Simulation summary

crystal & space group & case & method & remark & result & experimental value \\
\hline
trigonal Li₂₆AgBi₉ & No. 157 & - & r²SCAN+rVV10 & - & crystal density 5.37 g/cm3; energy relative to competing phases 5 meV/atom; atomization energy per atom 2.49 eV/atom & - \\
In3Al2P2As3 & R3m & -1% biaxial strain in the (0001) plane & r2SCAN & - & lowest optical phonon frequency at Γ (imaginary shown as negative) 36.58 cm⁻¹ & - \\
YScO3 & Ibca & Cl on O's site, site 16f at 0.12 0.11 0.16 & HSE06 & - & luminescence band width at 300 K for capture of a hole by the defect with charge 0 0.66 eV & - \\
rhombohedral Sr₄MgTe₅ & No. 166 & - & PBEsol & - & bulk elastic modulus 38 GPa & - \\
triclinic Ba₃SrMo₄O₁₆ & No. 1 & - & r2SCAN & - & G-modulus 27.5 GPa; elastic modulus (E) 72.3 GPa; Poisson's ratio 0.32; crystal density 4.86 g/cm3; bulk modulus under hydrostatic loading 65.0 GPa; elastic anisotropy index Aᵁ 0.58 & - \\
rhombohedral ordered Mg₀.₅Zn₀.₅O & No. 166 & Al_Mg center & HSE06 & - & (+/0) thermodynamic transition level above the valence band edge 4.45 eV; (+/0) thermodynamic transition level below the conduction band edge 0.02 eV & - \\
scheelite LuVO₄ & - & Vac_V center & r²SCAN with HSE06 band edges & further charges may be stable & 0–0 transition energy for hole capture starting from charge state 0 2.14 eV; Franck–Condon relaxation energy on hole trapping by the 0 charge state 1.32 eV; mean phonon energy of the q → q + 1 hole-capture transition with q = 0 40 meV; classical activation energy for non-radiative capture of a hole by the defect with charge 0 0.12 eV; peak emission energy Eem for hole capture at charge 0 (if radiative) 0.81 eV; luminescence band width at 300 K for capture of a hole by the defect with charge 0 0.67 eV & - \\
monoclinic KAgZnCl₅ & No. 15 & - & r²SCAN+rVV10 & - & hole mass mh at 9 degrees from [101̄] 0.60 m_0; hole mass mh at 14 degrees from [101] 3.4 m_0; hole effective mass along the b axis 7.4 m_0 & - \\
monoclinic Sr₂La₂Cr₃MoO₁₂ & No. 12 & - & r²SCAN + SOC & - & spin magnetisation 0.10 T & - \\
tetragonal FeCoNi & No. 107 & - & r2SCAN & - & magnetization M 1.82 μB/atom & Fe0.3333Co0.3333Ni0.3333 (alloy, Fm-3m): saturation moment per atom = 1.7 μB (5 K, SQUID magnetometry) \\
orthorhombic Zn₄S₂TeSe & No. 17 & 2/2 SL & HSE06 & - & formation enthalpy -0.81 eV/atom & - \\
LaAuSn & P63/mmc & - & r2SCAN & - & unscreened Drude ħω_p 1.64 eV; unscreened plasma energy (minimum over polarisation directions) 0.94 eV; lowest volume plasmon energy Ep 11.94 eV; total solar absorptance of an opaque surface 48 %; daylight transmittance of a 10 nm film 31 %; spectral width of the indefinite-permittivity range 0.00 eV & - \\
trigonal MnFeGe & No. 164 & - & r2SCAN & - & mean net atomic charge of Mn from Bader analysis 0.56 e; mean net atomic charge of Fe from Bader analysis -0.03 e; mean net atomic charge of Ge from Bader analysis -0.52 e & - \\
rhombohedral Sc₂MgPd₄Zn & No. 166 & - & r2SCAN & - & colour parameter L* 71; CIELAB a* (+ red, − green) 2; CIELAB yellow-blue coordinate b* 8; colour coordinate C* (CIELAB) 8 & - \\
Sr4Zn3Ge & Pmm2 & - & r2SCAN & - & G-modulus 16.0 GPa; elastic modulus (E) 40.6 GPa; Poisson's ratio 0.27; crystal density 4.17 g/cm3; bulk modulus under hydrostatic loading 28.4 GPa; elastic anisotropy index Aᵁ 0.50 & - \\
monoclinic Na₅SrTaP₄ & No. 9 & - & HSE06 & - & computed lowest direct bandgap 2.17 eV; computed Eg^SOC 1.98 eV; computed SOC-corrected minimum direct gap 2.17 eV & - \\
triclinic K₃In(IO₃)₆ & No. 2 & - & r2SCAN & - & volume 16.8 Å^3/atom & volume = 16.76 Å³/atom (293 K, diffraction) \\
tetragonal Ca₂Pt₃AgSi₄ & No. 115 & - & r2SCAN & - & volume-specific absorption cross-section σ_abs/V of a small sphere in H₂O (400–700 nm) 31 μm²/μm³; volume-specific absorption cross-section σ_abs/V of a small sphere in H₂O (700–1350 nm) 4.6 μm²/μm³ & - \\
Ba4SeTe3 & Cmmm & -0.8% biaxial strain in the (001) plane & r2SCAN & - & lowest optical phonon frequency at Γ (imaginary shown as negative) 43.50 cm⁻¹; relative permittivity εr (electronic contribution, averaged over directions) 5.230; static refractive index n(0) averaged over directions 2.287 & - \\
orthorhombic Mn₂FeAl & No. 47 & - & r2SCAN & - & logarithmic derivative of the magnetic moment with respect to volume 0.96; bulk modulus under hydrostatic loading 95.4 GPa & - \\
Li₂PdO₂(001)/LaN(100) interface & - & - & r²SCAN+rVV10 & - & work of separation W_sep 1.43 J/m2; minimum atom–atom distance between film and substrate 2.08 Å; interface dipole Δ -0.15 eV & - \\
tetragonal BeNaAgSiSe₄ & No. 82 & - & r2SCAN & - & computed electronic band gap 2.03 eV & - \\
Ge(110)/HfSi interface & - & - & r2SCAN & - & energy per unit interface area 1.14 J/m2 & - \\
orthorhombic CdGeN₂ & No. 33 & - & r2SCAN & - & refractive index na (E ∥ a) 2.444; refractive index nb (E ∥ b) 2.483; n (E ∥ c) 2.480 & - \\